r2SCAN+U predicts that FeCr3O6 in R-3 has an E_AFM − EFM at the same geometry of -101.8 meV per magnetic atom, a change in ferromagnetic stabilization energy per 1% increase in volume of 4.30 meV per magnetic atom, a relative volume difference between parallel and antiparallel spin alignments (parallel minus antiparallel) of 1.17 %, a ratio of local moment magnitudes in the ferromagnetic state to those in the antiferromagnetic state of 1.03, a −Δ(EFM − E_AFM)/(EFM − E_AFM) for a 1% volume increase of 4.2 % and a stabilisation energy of antiparallel over parallel spin order on the same fixed structure of 102 meV per magnetic atom.
DFT (r2SCAN) predicts that marcasite-type RuTe2 in Pnnm has a formation energy from the elements of -0.40 eV per atom. In the lab, RuTe2 (pyrite type, Pa-3) shows a formation enthalpy of -179 kJ/mol (298 K).
PET-OMat-S+D3(BJ) (machine-learned potential) predicts that a sheet of Sb2S3 in C2/m (2 layers) has a cleavage energy Ecl of 0.30 J/m2.
DFT (r2SCAN) predicts that LiAgMoO4 in Imma has a formation energy from the elements of -1.77 eV per atom.
DFT (PBEsol) gives NiAs-type PtSn in P63/mmc (at 6 GPa) an atomic volume of 19.3 Å³ per atom. When PtSn (P63/mmc) at ambient pressure is measured, the volume is 19.91 Å³/atom (diffraction).
DFT (PBE) predicts that CeSmRh4In2 in R-3m has a calculated density of 10.11 g/cm³, an energy relative to competing phases of -1 meV per atom and a DOS at the Fermi level of 1.28 per eV per atom.
r2SCAN+rVV10 predicts that CsCuTiSe3 in Cmc21 has a calculated density of 5.26 g/cm³, an energy relative to competing phases of 20 meV per atom and a cohesive energy of 4.15 eV per atom.
PBEsol+D3(BJ) predicts that ordered SnS0.75Se1.25 in Cm (remark: doubtful) has a directionally averaged hole effective mass (harmonic mean) of 0.853 m0.
DFT (PBE) gives D019 WIr3 in P63/mmc an atomic volume of 14.7 Å³ per atom. In the lab, WIr3 (P63/mmc) shows a volume of 14.35 Å³/atom (diffraction).
PW91 predicts that L12 ZrIr3 (+1% biaxial strain in the (001) plane, other dimensions held) has a D(E) averaged from about 0.2 eV below to about 0.2 eV above EF of 0.733 states/eV per atom and a mean magnitude of the group velocity on the Fermi surface of 4.889 10⁵ m/s.
SevenNet-l3i5 (machine-learned potential) gives ordered Ge0.5Si0.5C in R3m (-2.4% biaxial strain in the (11-20) plane) an atomic volume of 11.6 Å³ per atom.
r2SCAN+U predicts that CrAsO4 in Cmmm has an energy advantage of parallel spin alignment over the best alternative arrangement of -44 meV per magnetic atom.
DFT (r2SCAN) gives La2Lu2Ni3O9 in C2/m an atomic volume of 12.4 Å³ per atom.
PBE+D3(BJ) gives SnSi2GeSe8 in P2 (remark: doubtful: it includes the strain energy of another functional's geometry) a formation energy from the elements of -0.28 eV per atom.
vdW-DF3-opt2 gives AgAu3O4 in P-1 an atomic volume of 14.6 Å³ per atom.
r2SCAN+rVV10 predicts that Na2CaSb2 in P4/mbm has a formation energy from the elements of -0.61 eV per atom.